Simulation summary

According to r2SCAN+rVV10, monoclinic gallium sesquisulfide has a bulk modulus of 42 GPa. In the lab, it shows a bulk modulus of 47 GPa (powder, high-pressure X-ray diffraction).
At the r2SCAN meta-GGA level, CdFe2Te4 (space group I-4, tetragonal) shows a bulk modulus of 25 GPa.